Calculated properties

With PBEsol, we obtain for BeCdSe2 (Cm) (at 0.5 GPa) (remark: without LO-TO splitting) an ω_max(Γ) of 507 cm-1.
Calculations on Cd3PbSe2TeS (#42) with PET-OMat-S (machine-learned potential) yield a highest phonon frequency at q = 0 for the cell used in the calculation of 245.8 cm-1.
Calculations on Ag3Na4Cl8 (#12) with HSE06 yield a theoretical E_g of 0.00 eV.
With HSE06 + SOC, we obtain for electrons in MgCaBaTe3 (#63) a peak thermoelectric power factor per relaxation time at 300 K of 3.0 ×10¹⁰ W/(m K² s), a peak thermoelectric power factor per relaxation time at 600 K of 8.3 ×10¹⁰ W/(m K² s) and a peak thermoelectric power factor per relaxation time at 900 K of 15 ×10¹⁰ W/(m K² s).
Calculations on SrCaZr8P12O48 (#2) with r2SCAN yield a 4d-projected electron count per Zr site in the occupied bands of 1.7, a barycentre of the filled part of the Zr 4d band referenced to the valence band edge E_v of -3.78 eV, a 3p-projected electron count per P site in the occupied bands of 1.0, a barycentre of the filled part of the P 3p band referenced to the valence band edge E_v of -4.91 eV, a 2p-projected electron count per O site in the occupied bands of 5.0 and a barycentre of the filled part of the O 2p band referenced to the valence band edge E_v of -2.59 eV.
With r2SCAN, we obtain for Na3AlH2P2O9 (#12) an electronic part of the relative permittivity (ε_el) of 2.33, an ionic contribution to the dielectric constant of 4.90, an optical index n of 1.52, a n_max − n_min of 0.032, an electronic zero-frequency reflectivity R(0) of 0.043 and an optical polarizability of 13.7 Å³ per formula unit.
With r2SCAN, we obtain for In5Ni2Y (#71) a volume per atom of 20.7 Å3/atom.
With r2SCAN, we obtain for Cr2CeSi2C (#123) (treated as non-magnetic) a bulk modulus B_0 of 184 GPa.
With r2SCAN, we obtain for KRb2F6 (#6) a formation energy from the elements of -2.00 eV atom⁻¹.
Calculations on the point defect N_Se in NbK3Se4 (#62) (Wyckoff position 4c at (0.19, 0.25, 0.76)) with r²SCAN+rVV10 with HSE06 band edges (remark: further charges may be stable) yield a full width at half maximum of the emission band at 300 K for electron capture at charge 0 of 0.34 eV.
Calculations on Mn on Ca's site in CaAcAgTe3 (P21/m) with r²SCAN+rVV10 with HSE06 band edges (remark: further charges may be stable) yield a number of unpaired electrons in the 0 charge state of 5.
Measurements on BaB2O4 (R3c) find a volume of 13.72 Å³/atom (298 K, diffraction). Calculations on BaB2O4 (barium borate) (#161) with r2SCAN yield a volume per atom of 13.8 Å3/atom.
When Ta2O5 (β, orthorhombic) is measured, the formation enthalpy is -2047.3 kJ/mol. With HSE06, we obtain for Ta2O5 (tantala) (#191) a formation energy from the elements of -2.85 eV atom⁻¹.
With r2SCAN, we obtain for Pd2Ca2Sb (#15) a 3d-projected local density of states at the Fermi level per eV per calcium atom of 0.25, a 4d-projected local density of states at the Fermi level per eV per palladium atom of 0.21, a 5s-projected local density of states at the Fermi level per eV per antimony atom of 0.022 and a 5p-projected local density of states at the Fermi level per eV per antimony atom of 0.52.
With r2SCAN, we obtain for NbFe4Cu (F-43m) a bare Drude plasma energy of 3.32 eV, a lowest plasmon frequency of 11.29 eV, a solar absorptance α_s (opaque) of 38 %, a visible light transmittance of a 10 nm film of 18 % and a mean interband ε″ (800–2500 nm) of 52.
With r2SCAN, we obtain for FeCu2GeS4 (#82) an electron DOS effective mass of 2.9 m_e, a conduction-band effective DOS at 300 K of 1.3e+20 cm⁻³, a gap to the next-higher conduction band in the same spin channel of 0.47 eV, a m_h* of 2.3 m_e, a DOS effective mass m*_DOS (holes) of 5.3 m_e and a VB effective density of states at 300 K of 3.1e+20 cm⁻³.